Formula & Symmetry & Case & Functional & Remark & Result & measured \\
\hline
triclinic Al$_2$GaSI$_5$ & P-1 & - & DFT-r2SCAN & - & ρ 3.28 g/cc; ΔE vs. competing phases 20 meV/atom; cohesive energy 2.91 eV/atom & - \\
monoclinic ZnIrHf$_2$ & P2$_1$/m & - & DFT-r2SCAN & - & interband ε$_2$ at 3 eV 13; interband ε$_2$ at 5 eV 11 & - \\
rhombohedral AgCNS & R3m & - & DFT-PBEsol & without LO-TO splitting & highest Γ-point phonon frequency 2192 cm-1 & AgCNS (C2/c): highest zone-centre phonon 2150 cm⁻¹ (powder, Raman) \\
orthorhombic Ni$_2$Si & - & - & DFT-r2SCAN & - & compression modulus 215 GPa & bulk modulus 147 GPa (orthorhombic Pbnm, x-ray diffraction) \\
A-type Y2O3 & P-3m1 & interstitial O & r2SCAN with HSE06 band edges & - & (0/2+) charge transition level below the CBM 5.73 eV; (2−/0) charge transition level above the VBM 2.59 eV; (2−/0) charge transition level below the CBM 3.16 eV & - \\
monoclinic Ti$_2$Sc$_2$N$_3$ & C2/m & - & PBEsol with the coupling to phonons & - & electronic heat capacity coefficient γ$_{el}$ 9.21 mJ/(mol K²) & - \\
monoclinic SnGa$_4$O$_8$ & C2/m & - & DFT-HSE06 & - & calculated E$_{gap}$ 4.04 eV & - \\
orthorhombic PtIrMoW & Pmmm & - & DFT-r2SCAN & - & minimum Ir–Pt interatomic distance 2.73 Å; minimum W–Mo interatomic distance 2.73 Å & - \\
triclinic BiCoO$_5$As & P-1 & at a temperature of 300 K & r2SCAN+U & - & phonon frequency below which 50% of the heat is carried 38 cm-1; phonon frequency below which 90% of the heat is carried 134 cm-1 & - \\
cubic TaHf$_3$N(110) surface & Pm-3m & terminated by a half layer of Hf, with HfTaN beneath & DFT-r2SCAN & - & surface formation energy 2.61 J/m^2 & - \\
trigonal Ti$_2$MnAg$_2$S$_6$ & P-31m & - & DFT-r2SCAN & - & compression modulus 62 GPa & - \\
triclinic Ga$_7$N$_3$Sb$_2$As$_2$ & P1 & - & DFT-HSE06 & - & volume 18.2 Å³/atom & - \\
trigonal AlGeP & P3m1 & As on the P site, Wyckoff 1c, x = 2/3, y = 1/3, z = 0.41, under growth conditions that most favour this defect & r2SCAN with HSE06 band edges & - & formation energy for E$_F$ in the middle of the band gap 0.15 eV & - \\
triclinic AgGeF$_6$ & P-1 & - & DFT-r2SCAN & - & specific heat c$_v$ at 298 K 0.554 J/g·K & - \\
hexagonal PbAl$_5$Ba$_5$ & P-6m2 & - & DFT-r2SCAN & - & Drude plasma energy ħΩ_p 2.27 eV; r.m.s. Fermi speed 4.86 ×10⁵ m/s; product of electrical resistivity ρ and carrier mean free path λ 51.4 ×10⁻¹⁶ Ω m²; smallest principal plasma frequency 2.07 eV; max. plasma freq. 2.36 eV; electrical resistivity times electron mean free path (ρ·λ) for transport along the best axis 48.4 ×10⁻¹⁶ Ω m² & - \\
RbBr(110) on top of GaAs(110) & - & - & r2SCAN+rVV10 with HSE06 band edges & - & valence-band edge of RbBr above that of GaAs -3.41 eV; conduction-band edge of RbBr above that of GaAs 0.64 eV & - \\